Q: What does HSE give for HgLiB₃O₆ [P2₁]?
A: The average volume per atom is 12 Å³/atom.

Q: What does r2SCANh give for Mg₂RbSe₂Br [Imm2]?
A: The average volume per atom is 31 Å³/atom.

Task: estimate the GGA-PBEsol result for IrNi7Si8 [Cm] (at 2 GPa).
Answer: average volume per atom 12 Å³/atom

Task: estimate the r²SCAN result for Sc₃LiO [Pm3̄m].
Answer: average volume per atom 18 Å³/atom

Q: What does r²SCAN give for CsZn4SbP2 [P4/mmm]?
A: The average volume per atom is 23 Å³/atom.

Task: estimate the r²SCAN result for Li2TeO4 [C2/c].
Answer: average volume per atom 11 Å³/atom
Experimentally, Li2TeO4 (P4122) has a volume of 10.82 Å³/atom (diffraction).

Q: What does r2SCAN+rVV10 give for RuPo₂ [F4̄3m]?
A: The average volume per atom is 27 Å³/atom.

Task: estimate the PBE+D3(BJ) result for ordered Cs₀.₅K₀.₅F [P4/mmm].
Answer: average volume per atom 24 Å³/atom